Computed values

Formula, Space group, Case, Theory, Remark, Result, measured
Ta2Cu2Si2AsP, P4mm, -, AM05, -, density of states N(E) averaged over approximately E_F ± 0.2 eV 0.368 states/eV per atom, -
CaCoSn3, I4mm, -, r²SCAN, -, R(450 nm) 51 %; R(550 nm) 53 %; R(633 nm) 60 %; R(650 nm) 60 %, -
orthorhombic NbTaW2Si2, "Fmm2, orthorhombic", at the lattice parameters of HfTaW2Si2, AM05, -, density of states N(E) averaged over approximately E_F ± 0.2 eV 0.781 states/eV per atom, -
rhombohedral SrCu2Ge, "R-3m, rhombohedral", -, GGA-PBEsol, -, C13 20.20 GPa; C33 91.97 GPa; C44 15.87 GPa; isotropically averaged Drude plasma energy 5.043 eV; ω_p (basal plane) 5.654 eV; Drude ħω_p (c-axis component) 3.513 eV, -
orthorhombic Zr4Al11Ge, "Pmmm, orthorhombic", -, r²SCAN, -, bare conduction-electron plasma energy E_p 4.27 eV; lowest unscreened intraband plasma energy over electric-field directions 3.16 eV; energy of the lowest plasmon mode 16.57 eV; α_s (opaque sample) 42 %; visible transmittance T_vis at a film thickness of 10 nm 15 %; bandwidth of hyperbolic dispersion 0.00 eV, -
β-WB, Cmcm, "(100) surface, 6.3 Å film", HSE, -, calculated E_gap 0.0 eV, "bulk WB (Cmcm): band gap 0 eV (a metal, no gap)"
triclinic RbMn5S8, "P1, triclinic", -, r²SCAN, -, average volume per atom 20 A^3/atom, -
AgAlO2, Pna21, -, r²SCAN, -, index of refraction for a-polarized light 1.957; refractive index for polarisation parallel to the b-axis 1.959; refractive index for light polarized along the c axis 1.973, -
triclinic C16H20O2, "P-1, triclinic", -, r2SCAN+rVV10 shifted to the HSE06 gap, -, absorption threshold for vertical transitions at α = 1 μm⁻¹ 3.82 eV; calculated energy difference ΔE (absorption onset minus band gap) 0.07 eV; absorption threshold for vertical transitions at α = 10 μm⁻¹ 3.82 eV; α_direct at λ = 589 nm 0.00 per μm; maximum theoretical PV efficiency for a 0.5-micrometer-thick absorber (direct absorption only) 0.2 %, -
orthorhombic BaGa2Te4, "Cccm, orthorhombic", -, r2SCAN + SOC, "The undoped crystal's own electrons and holes change the coefficient by 10 μV/K or more up to 10¹⁸ per cm³ at 600 K and up to 10¹⁹ at 900 K, and the second set's often at heavier doping and lower temperature too. Those values, of which some even have their sign reversed, hang on the gap, and on giving electrons and holes the same relaxation time. r2SCAN usually makes a gap too narrow. HSE06 gives these bands a gap of 0.95 eV", "thermopower S (undoped, c direction, 300 K) -662 μV/K; thermopower S (undoped, c direction, 600 K) -337 μV/K; thermopower S (undoped, c direction, 900 K) -242 μV/K", -
monoclinic Sn2SiS4, "Cm, monoclinic", -, r2SCAN+rVV10, -, average Bader volume per Sn atom 23.6 Å3; average Bader volume per Si atom 5.8 Å3; average Bader volume per S atom 29.4 Å3, -
tetragonal AgInGeTe4, "I-4, tetragonal", -, r2SCAN and r2SCAN+rVV10, signs depend on the cell's orientation, clamped-ion electro-optic coefficient r41 -7.41 pm/V; clamped-ion electro-optic coefficient r63 -7.45 pm/V; clamped-ion electro-optic coefficient r51 4.15 pm/V; clamped-ion electro-optic coefficient r13 4.18 pm/V, -
Ti3MnO, Pm-3m, -, "PBEsol+DMFT at 600 K with a fixed double counting, paramagnetic", -, band gap of the paramagnetic state from DMFT 0.0 eV; instantaneous local moment (DFT+DMFT) 3.26 Bohr magnetons; local magnetic moment at long times in dynamical mean-field theory 2.87 Bohr magnetons, -
monoclinic W2(PO4)3, "P21/c, monoclinic", -, r2SCAN+U, -, shortest P–O bond length 1.50 Å; shortest W–O bond length 1.89 Å, -
tetragonal Cs2CuF6 (101) surface, "I4/mmm, tetragonal", "Cs termination above 3 F, from the bulk band edges", HSE, -, surface ionisation energy 8.6 eV, -
monoclinic K2FeCl4, "P21, monoclinic", -, HSE, -, calculated minimum direct band gap 3.71 eV, -
amorphous GeO2, -, "F on O's site, mean over sites, Fermi level at the valence band's top, against F2 molecules and O2 molecules", r²SCAN, the same calculation in HSE06 failed its lab check; a learned potential made the glass, formation energy E^f[X^q] at q = +1 -2.25 eV; formation energy E^f[X^q] at q = 0 0.70 eV; formation energy E^f[X^q] at q = -1 3.44 eV, -
Mg0.3125Cd0.6875Se/CdS0.5625Se0.0625Te0.375 heterojunction (substrate: Zn0.9375Mg0.0625Te(001)), -, -, HSE06 + SOC, -, E_c(second layer) - E_c(first layer) -0.137 eV; E_v(first layer) - E_v(second layer) -0.491 eV; calculated band gap E_g of the first layer 1.920 eV; calculated band gap E_g of the second layer 1.292 eV, -
MgNiMoO(PO4)2, Pnma, -, r2SCAN+U, -, electron effective mass along b 5.8 mₑ; effective mass of electrons along the crystallographic a axis 35 mₑ, -
trigonal CaMnTeO6, "P312, trigonal", -, r2SCAN+U, -, principal EFG component V_zz at the Ca site -1.65 ×10²¹ V/m²; asymmetry parameter of the electric field gradient at Ca 0.00; size of the Ca NMR quadrupolar coupling C_Q 1.63 MHz; maximum calcium nuclear quadrupole resonance (NQR) frequency 0.349 MHz; principal EFG component V_zz at the Mn site 0.79 ×10²¹ V/m²; asymmetry parameter of the electric field gradient at Mn 0.00, -
Ag2PdF4, I4/mmm, -, r²SCAN, -, effective mass of electrons in the (001) plane 0.76 mₑ; m_e* along c 1.1 mₑ, -
half-Heusler ScAuSn, "F-43m, cubic", -, GW (G₀W₀@HSE06), -, calculated minimum direct band gap 1.67 eV; Z_VBM 0.76; CBM quasiparticle weight Z 0.77; calculated min. direct gap (incl. SOC) 1.56 eV, -
monoclinic C9H5BrO2, "P21, monoclinic", -, r2SCAN+rVV10, -, principal EFG component V_zz at the Br site 73.4 ×10²¹ V/m²; asymmetry parameter of the electric field gradient at Br 0.05; size of the Br NMR quadrupolar coupling C_Q 548 MHz; maximum bromine nuclear quadrupole resonance (NQR) frequency 274 MHz, -
tetragonal Hf4NbC4, "I4/m, tetragonal", (001) in-plane biaxial strain of -2%, TPSS, -, density of states N(E) averaged over approximately E_F ± 0.2 eV 0.457 states/eV per atom, -
triclinic Li12Fe3Sn(HPO4)4(PO4)4, "P-1, triclinic", -, r2SCAN+U, -, bulk elastic modulus 70 GPa, -
hexagonal NdAgPb, "P63mc, hexagonal", CB electrons, HSE, -, thermopower S with 1e+18 carriers/cm³ at 900 K -29 μV/K; thermopower S with 1e+19 carriers/cm³ at 900 K -29 μV/K; thermopower S with 1e+20 carriers/cm³ at 900 K -33 μV/K; thermopower S with 1e+21 carriers/cm³ at 900 K -42 μV/K, -
monoclinic CoSbP, "P21/c, monoclinic", CB electrons, HSE06 + SOC, -, thermopower S with 1e+18 carriers/cm³ at 900 K 89 μV/K; thermopower S with 1e+19 carriers/cm³ at 900 K 25 μV/K; thermopower S with 1e+20 carriers/cm³ at 900 K -263 μV/K; thermopower S with 1e+21 carriers/cm³ at 900 K -164 μV/K, -
ScAgZnAl, F-43m, -, vdW-DF3-opt1, -, density of states N(E) averaged over approximately E_F ± 0.4 eV 0.319 states/eV per atom, -
monoclinic Pd8Bi2As, "C2/m, monoclinic", -, r²SCAN, -, D(E_F) with spin-orbit interaction 0.48 per eV per atom, -
hexagonal Ba4Ta2O9, "P63/m, hexagonal", "neutral oxygen vacancy defect (VO), Wyckoff position 6h (0.47, 0.05, 0.25), in the O-rich limit", r²SCAN, -, unrelaxed defect formation energy 6.30 eV; Δμ_tot 0.0 Bohr magnetons, -
monoclinic Ca2PdGa3, "Cm, monoclinic", -, r²SCAN, -, volume-specific absorption cross-section σ_abs/V of a small sphere in H₂O (400–700 nm) 17 μm²/μm³; volume-specific absorption cross-section σ_abs/V of a small sphere in H₂O (700–1350 nm) 5.2 μm²/μm³, -
orthorhombic CsSr2PuCl8, "Pmmm, orthorhombic", -, r2SCAN+rVV10, -, E_hull 70 meV/atom; E_coh 4.21 eV atom⁻¹; ρ_calc 3.90 g/cc; formation energy with SOC -2.628 eV atom⁻¹, -